DFT results

With r²SCAN+rVV10, we obtain for the BaCu2Se2(001) (Pnma)/BaTe3(101) (P-42_1m) interface a work of separation per unit area of 0.986 J/m^2, a minimum atom–atom distance between film and substrate of 2.54 Å and an interface dipole of 1.05 eV.
Calculations on AgZnAlTe3 (space group No. 1) with PBEsol yield a max. Γ phonon freq. (computed cell) of 325.0 cm⁻¹.
With r²SCAN+rVV10, we obtain for the (103) surface of KSn2Br5 (space group I4/mcm) a surface energy of 0.21 J/m^2.
With r²SCAN+D4, we obtain for SrCuO6I (space group No. 149) (+1.5% strain along [1-100], no Poisson relaxation) a magnetic moment per atom of 0.22 μB per atom.
With r²SCAN+rVV10 shifted to the HSE06 gap, we obtain for Sr8Ge3N4 (space group No. 9) a principal refractive index at 589 nm (axis close to the bc-plane normal) of 3.52, a n_b(589 nm) of 3.77 and a n (λ = 589 nm, E at 6° to c) of 3.71.
With r²SCAN + SOC, we obtain for holes in Na5ReO6 (space group C2/m) (remark: The holes are so heavy that they may hop rather than move in bands, which the calculation assumes) a thermopower at 300 K for a doping level of 1e+18 cm⁻³ of 872 uV/K, a thermopower at 300 K for a doping level of 1e+19 cm⁻³ of 674 uV/K, a thermopower at 300 K for a doping level of 1e+20 cm⁻³ of 476 uV/K and a thermopower at 300 K for a doping level of 1e+21 cm⁻³ of 278 uV/K.
With r2SCAN, we obtain for In2Rh2O7 (space group No. 227) an interband ε_2 at 3 eV of 2.1 and an interband ε_2 at 5 eV of 7.1.
With r2SCAN, we obtain for SrMg4Cu2 (space group P42/mnm) a width of the photon-energy range with hyperbolic dispersion of 0.00 eV and a mean imaginary dielectric constant ε₂ due to interband transitions at wavelengths of 800 to 2500 nm of 47.
Calculations on Sr3RuIO9 (space group R-3) with r2SCAN (remark: the magnetic order is undecided) yield a maximum atomic magnetic moment μ_max of 1.39 μ_B and a net magnetization of 0.00 T.
Calculations on NaLiYb2F8 (space group Cmcm) with r2SCAN yield a calculated energy band gap of 1.14 eV.
With r2SCAN, we obtain for Ca4IrSb (space group C2/c) a plasma frequency of 1.78 eV, an rms band velocity at the Fermi level of 3.12 ×10⁵ m/s, a figure of merit ρ_0λ of 51.0 ×10⁻¹⁶ Ω m², a lowest Drude plasma frequency of 1.40 eV, a highest plasma frequency ω_p in any direction of 2.05 eV and a resistivity scaling figure of merit ρλ for the best axis of 37.4 ×10⁻¹⁶ Ω m².
With r²SCAN+U+rVV10 and HSE06, we obtain for W2OF8 (space group P1) (remark: signs depend on the cell's orientation) a d21 of 1.5 pC/N, a d22 of -1.6 pC/N, a d23 of 0.6 pC/N, a d24 of -1.7 pC/N, a d25 of -1.0 pC/N and a d26 of -1.8 pC/N.
Calculations on Mg3TeSe2 (space group No. 36) (temperature: 600, bands: hse06, carriers: holes, doping: 19) with phonons at Γ and the response to a field (r²SCAN+rVV10) yield a relative permittivity ε_r (static, AMSET input) of 7.0 and a ħω_po of 40 meV.
With r²SCAN with HSE06 band edges, we obtain for substitutional Zr on the Sc site (ZrSc) in Sc2S3 (space group No. 12) (Wyckoff position 4g (0, 0.33, 0)) a (+/0) CTL above the VBM of 1.90 eV and a (+/0) CTL below the CBM of 0.01 eV.
Calculations on Mg5Rh4Ir (space group P4/mmm) with r2SCAN (remark: metallic, and in good metals electrons carry most of the heat) yield a bulk-to-shear modulus ratio of 1.97, a longitudinal sound velocity v_L of 5.24 km s⁻¹, a transverse sound velocity of 2.88 km s⁻¹, a Debye sound velocity v_D of 3.22 km s⁻¹, a θ_D of 390 K and a κ_L,min of 1.0 W/m·K.
Calculations on BaSrLuBiO6 (space group No. 7) with r2SCAN (remark: without LO-TO splitting) yield an ω_max(Γ) of 675 cm⁻¹.
With HSE06, we obtain for chalcopyrite MgSiAs2 a calculated minimum vertical gap between the valence and conduction bands of 1.82 eV, a crystal density of 3.59 g cm⁻³ and an energy above the convex hull of competing phases of -13 meV per atom. Experimentally, MgSiAs2 (I-42d) has an optical gap of 1.83 eV (at an unstated temperature).
With r2SCAN, we obtain for Sr2GaSi3 (space group No. 25) an unscreened Drude ħω_p of 4.36 eV, a smallest principal Drude plasma energy ħω_p of 2.95 eV, a lowest plasmon energy of 1.96 eV, a width of the transparency window above the plasmon of 0.00 eV, a solar energy absorption of an opaque layer of 48 % and a visible light transmittance of a 10 nm film of 53 %.
Calculations on YScRu4 (space group No. 216) with r2SCAN yield a 11 component of the elastic stiffness tensor in Voigt notation of 198 GPa, a 12 component of the elastic stiffness tensor in Voigt notation of 172 GPa and a 44 component of the elastic stiffness tensor in Voigt notation of 54.3 GPa.
With r2SCAN, we obtain for BaScGe (space group No. 139) an E_f of -0.67 eV atom⁻¹.
Calculations on BaIn2Sn9 (space group R-3m) with r2SCAN yield a width of the photon-energy range with hyperbolic dispersion of 0.00 eV and a mean imaginary dielectric constant ε₂ due to interband transitions at wavelengths of 800 to 2500 nm of 73.
Calculations on n-type conduction in α-KNO3 (space group No. 62) with r²SCAN + SOC yield a thermopower at 600 K for a doping level of 1e+18 cm⁻³ of -686 uV/K, a thermopower at 600 K for a doping level of 1e+19 cm⁻³ of -488 uV/K, a thermopower at 600 K for a doping level of 1e+20 cm⁻³ of -293 uV/K and a thermopower at 600 K for a doping level of 1e+21 cm⁻³ of -123 uV/K.
With WC, we obtain for a neutral Te interstitial (Te_i) in Ge6SSe4Te (space group No. 1) (24-atom cell, μ_i = μ_i(pure element)) (remark: doubtful: it includes the strain energy of another functional's geometry) a defect formation enthalpy ΔH_f of 2.57 eV.
With r2SCAN, we obtain for CuAgCdSnSSe3 (space group No. 1) an E_f of -0.45 eV atom⁻¹.